First-principles data

crystal & space group & system & functional & remark & result & measured \\
\hline
Sr2CaWO6 & P21/c & W on Ca's site & r2SCAN with HSE06 band edges & - & unpaired electron count at charge +4 0.00; unpaired electron count at charge +3 1; unpaired electron count at charge +1 3; unpaired electron count at charge 0 2 & - \\
Mg3As2 & Ia-3 & - & r2SCAN shifted to the HSE06 gap & - & refractive index n (λ → ∞) 2.68; ε$_{inf}$ 7.17; index of refraction at 589 nm 2.97; direct absorption onset at α = 1 μm⁻¹ 2.45 eV; calculated absorption edge offset above E$_{g}$ 0.40 eV; direct absorption onset at α = 10 μm⁻¹ 3.39 eV & - \\
Sr$_{2}$SeI$_{2}$ & P-3m1, #164 & - & LDA & - & minimum optical phonon frequency ω$_{min}$ at the Γ point (imaginary modes negative) 47.89 cm^-1 & - \\
Hf$_{2}$NbIr & P4/mmm, #123 & - & r2SCAN & - & size of the spin moment per niobium atom with spin-orbit interaction included 0.21 μ_B & - \\
mullite-type PbAlO(BO$_{3}$) & - & - & r2SCANh & - & atomic volume 11.5 Å3/atom & volume = 11.33 Å³/atom (diffraction) \\
K$_{2}$Mo$_{3}$O$_{10}$ (dipotassium trimolybdate) & C2/c, #15 & - & r2SCAN & - & energy above the convex hull 8 meV atom⁻¹; energy of cohesion 5.34 eV/atom; ρ$_{calc}$ 3.58 g/cc & density = 3.6 g/cm³ (single crystal, experimental density, direct density measurement) \\
Be$_{2}$SnGeP$_{4}$ & I-4, #82 & H interstitial defect & r2SCAN with HSE06 band edges & - & PL FWHM (300 K, hole capture, initial charge -1) 0.37 eV & - \\
olivine LiInGeO$_{4}$ & - & - & r2SCAN & - & Ge 4p PDOS per atom integrated over occupied states 1.0; band center ε_4p − E$_{VBM}$ of occupied Ge states -3.50 eV; O 2p PDOS per atom integrated over occupied states 5.0; band center ε_2p − E$_{VBM}$ of occupied O states -1.96 eV & - \\
L21 InCu2Sm & - & - & r2SCAN & - & density of electronic states at ε$_{F}$ 0.32 per eV per atom & - \\
SnSe$_{2}$ (tin(IV) selenide) & P-3m1, #164 & - & HSE06 & - & calculated band gap E$_{g}$ with spin–orbit coupling (SOC) 1.28 eV & band gap = 0.97 eV (trigonal) \\
La$_{5}$Sn$_{11}$ & Immm, #71 & - & r2SCAN & - & Re ε$_{r}$ at 633 nm wavelength -3.2; imaginary dielectric function ε$_{2}$(633 nm) 19 & - \\
Ni$_{7}$Au$_{2}$ & P-31m, #162 & neutral Au vacancy, supercell of 27 atoms, under gold-rich conditions & r2SCAN+rVV10 & doubtful: it includes the strain energy of another functional's geometry & formation enthalpy 0.36 eV & - \\